r2SCAN meta-GGA gives cubic CrSbSe [P213] a volume of 21.9 A^3/atom. PET-MAD (a learned potential that was trained on r²SCAN), at its own relaxed structure and not DFT's predicts that orthorhombic lithium perchlorate [Pnma] has a formation energy per atom of -0.64 eV/atom. When it is measured, the formation enthalpy is -380.7 kJ/mol (298 K). r2SCAN meta-GGA predicts that a (101) slab of orthorhombic RhMg4La [Pmma] (top layer La, then Mg) has an electron work function of 3.03 eV. r2SCAN meta-GGA gives MoPtNi2 [I-4m2] a product of resistivity and electron mean free path in the ab plane of 7.804 10⁻¹⁶ Ω m² and a ρλ product along [001] of 22.72 10⁻¹⁶ Ω m². r2SCAN meta-GGA gives tetragonal InMnSc2 [P4/mmm] a Sc 3d electron count per atom (filled states) of 1.9, a barycentre of the filled part of the Sc 3d band referenced to the Fermi energy of -1.47 eV, a Mn 3d electron count per atom (filled states) of 5.5, a barycentre of the filled part of the Mn 3d band referenced to the Fermi energy of -3.10 eV, an In 5s electron count per atom (filled states) of 1.2 and a barycentre of the filled part of the In 5s band referenced to the Fermi energy of -5.85 eV. the RPA on formation and cohesion (on r²SCAN's orbitals) gives orthorhombic beryllium silicon nitride a cohesive energy E_coh from ACFDT-RPA of 5.66 eV/atom and a RPA formation energy of -1.36 eV/atom. EAM (force field) gives ω-tantalum a lowest zone-centre optic mode frequency (negative when imaginary) of -104.8 1/cm. r2SCAN meta-GGA gives tetragonal GdLiS2 [I41/amd] a volume of 21.2 A^3/atom. r²SCAN+rVV10 gives LiH2Cl [Amm2] a ΔE_hull of 74 meV atom⁻¹, an E_coh per atom of 2.89 eV/atom and a density of 1.10 g/cm^3. r2SCAN meta-GGA predicts that KRh(SO4)2 [C2/m] has an electron DOS mass mde of 7.8 m0, an effective density of states for electrons at room temperature of 5.4e+20 per cm³, a gap to the next-higher conduction band of 0.40 eV, a valence-band hole effective mass of 3.7 m0, a hole density-of-states effective mass of 11 m0 and an effective valence band density of states (300 K) of 9.4e+20 per cm³. r2SCAN meta-GGA gives orthorhombic Mo14NbHf [Cmmm] a real relative permittivity (n² − k²) at 633 nm of -1.5 and an imaginary part of the dielectric constant at a wavelength of 633 nm of 30. r²SCAN+DMFT at 600 K with a fixed double counting predicts that trigonal Al2Cr3Ti [P-3m1] (double counting: fixed, bands: r2scan, kelvin: 600) has a DMFT magnetic-ion character of the band-edge states (lesser of the two edge values, 0 if there is no gap or a broad band defines it) of 0.00 %. r2SCAN meta-GGA gives Mg8NiRh2 [C2/m] an ε2^inter(3 eV) of 13 and an ε2^inter(5 eV) of 4.0. r²SCAN+rVV10 gives glassy ZrMgLaOx (Zr:Mg:La = 57:29:14) (remark: a learned potential made the glass) a Cahill-Watson-Pohl minimum thermal conductivity at room temperature of 1.1 W m-1 K-1, a high-temperature k_min from the Cahill model of 1.2 W m-1 K-1, a vL of 5.94 km s⁻¹ and a vT of 3.14 km s⁻¹. r²SCAN + SOC gives monoclinic V4TlO8 [Cm] an anisotropy constant K of 0.039 MJ/m³, a magnetocrystalline energy of 0.0091 meV per magnetic atom and a spin magnetization of 0.39 T. HSE06 hybrid DFT predicts that P-4m2 AlInAs2(100) [zincblende (110)] on F-43m InAs(110) (remark: not checked against measurements) has a band offset VBM(film) − VBM(substrate) of -0.22 eV and a band offset CBM(film) − CBM(substrate) of 0.90 eV. r2SCAN meta-GGA gives millerite (nickel(II) sulfide) a K0 of 78 GPa. As measured, it has a bulk modulus of 111 GPa (single crystal, single-crystal X-ray diffraction to 34.7 GPa). r²SCAN+U gives MgGaCrO4 [P4122] a band-gap shift per unit pressure of 18.6 meV/GPa, a calculated derivative of the band gap with respect to ln V of -3.71 eV, a calculated direct band gap deformation potential ∂Eg,dir/∂ln V of -3.94 eV, a logarithmic volume derivative of the magnetic moment of 0.17 and a B of 199 GPa. r2SCAN meta-GGA gives tetragonal AgFeZr2 [P4/mmm] a Néel transition temperature of 571 K, a mean-field estimate of the ordering temperature of 926 K and a Weiss temperature θW of 885 K. HSE06 hybrid DFT predicts that the La_Al-V_Al associate in alpha-alumina [R-3c] (remark: La_Al–v_Al can rearrange into a lower defect) has a metastable (-/2-) charge transition level above the VBM of 2.45 eV and a metastable (-/2-) charge transition level below the CBM of 5.66 eV. r2SCAN meta-GGA gives hexagonal Ca3SrBa3 [P6/mmm] a N_5d(EF) of Ba in states/(eV·Ba atom) of 0.82, a N_4d(EF) of Sr in states/(eV·Sr atom) of 0.56 and a N_3d(EF) of Ca in states/(eV·Ca atom) of 0.50. r2SCAN meta-GGA gives a (0001) slab of rhombohedral TmNaS2 [R-3m] (top layer half a layer of Na, then S) a change in distance of the outermost Na atoms from the slab midplane on relaxation of -0.42 Å. r2SCAN meta-GGA gives neutral V_Pt (site 2 of 5) in triclinic Cu6Pt5 [P1] (cell size N_atoms = 33) a density of states within about 0.4 eV of the Fermi energy of 0.649 states/eV per atom. r²SCAN+U predicts that rhombohedral RhCu3Ba2F12 [R-3m] has a Ba-site Vzz of -3.36 ×10²¹ V/m², an electric field gradient asymmetry η at the barium nucleus of 0.00, an absolute value of the nuclear quadrupole coupling constant of barium of 19.2 MHz, a highest Ba NQR frequency of 9.59 MHz, a Cu-site Vzz of 1.56 ×10²¹ V/m² and an electric field gradient asymmetry η at the copper nucleus of 0.78. r2SCAN meta-GGA gives rhombohedral Sn2HgCa4 [R-3m] an interband absorption edge of 0.68 eV, a solar absorptance of an opaque sample of 46 %, a visible light transmission (VLT) through a 10 nm film of 22 %, a width of the hyperbolic region of 0.00 eV and a mean ε2 over 800–2500 nm (interband only, no Drude term) of 15. DFT-LDA gives alpha-manganese sulfide [Fm-3m] a local spin moment on Mn of 3.20 Bohr magnetons. In experiments on MnS (Fm-3m), the ordered moment is 5 μB (α, for Mn, low temperature, neutron diffraction). r²SCAN+rVV10 gives monoclinic SnN2H4F2 [C2/m] (calculated at 300 K) a median heat-carrier lifetime in the least thermally conductive direction of 7.6 ps. r²SCAN+rVV10 predicts that triclinic C10H12O3 [P-1] has a volume of 8.3 A^3/atom. r²SCAN+rVV10 gives triclinic C10H12N2O3S [P-1] a S-site Vzz of -4.82 ×10²¹ V/m², an electric field gradient asymmetry η at the sulfur nucleus of 0.45, an absolute value of the nuclear quadrupole coupling constant of sulfur of 8.09 MHz and a highest S NQR frequency of 4.18 MHz. r²SCAN+rVV10 predicts that K2InPuBr6 [P21/c] has an electron DOS mass mde of 8.5 m0, an effective density of states for electrons at room temperature of 6.2e+20 per cm³, a CB1–CB2 separation within the CBM spin channel of 0.00 eV, an absolute energy difference between the majority- and minority-spin conduction band edges of 1.64 eV, a hole density-of-states effective mass of 17 m0 and an effective valence band density of states (300 K) of 1.8e+21 per cm³. r²SCAN+U+rVV10 gives TiNbV2O9F [P4/n] a K0 of 55 GPa. DFT-LDA predicts that cubic AlY3N [Pm-3m] has a lowest zone-centre optic mode frequency (negative when imaginary) of 140.4 1/cm.